- K3NbWO7 in P21/m: r2SCAN+rVV10 V/N 15.5 Å³ per atom
- Ga2AgLiTe4 in I-4: PET-MAD-S 1.6+D3(BJ) (machine-learned potential) V/N 29.6 Å³ per atom
- CaF2 in Fm-3m: PET-OMat-S (machine-learned potential) V/N 14.0 Å³ per atom; vs lab value: volume = 13.59 Å³/atom (diffraction)
- Co5NaO8 in F-43m: PBE V/N 9.9 Å³ per atom
- Ga2Au in Fm-3m: WC V/N 19.0 Å³ per atom; vs lab value: volume = 18.57 Å³/atom (diffraction)
- kesterite SnZnNa2S4: HSEsol V/N 24.1 Å³ per atom
- Zr5AlSb2 in I4/mcm: r2SCAN+rVV10 V/N 21.4 Å³ per atom
- Sn2Hg2Sr in I4/mmm: PBEsol V/N 27.8 Å³ per atom
- ZnHgSSe in R3m: PET-OMAD-S (machine-learned potential) V/N 23.7 Å³ per atom
- CaLaH5 in P4/mmm: r2SCAN V/N 11.7 Å³ per atom
- 3C-SiC in F-43m: r2SCAN+rVV10 V/N 10.3 Å³ per atom; vs lab value: volume = 10.35 Å³/atom (diffraction)
- CoSr2O4 in Ama2: r2SCAN+U V/N 15.5 Å³ per atom
- HfNI in Pmmn: r2SCAN+D4 V/N 24.1 Å³ per atom
- Os2Ru2ReTa5 in R-3m, NSP calculation: PBE V/N 16.2 Å³ per atom
- LaLiPo2 in P3m1: r2SCAN+rVV10 V/N 36.6 Å³ per atom
- NiCo2Si6 in Cmmm: GFN1-xTB (tight binding) V/N 14.0 Å³ per atom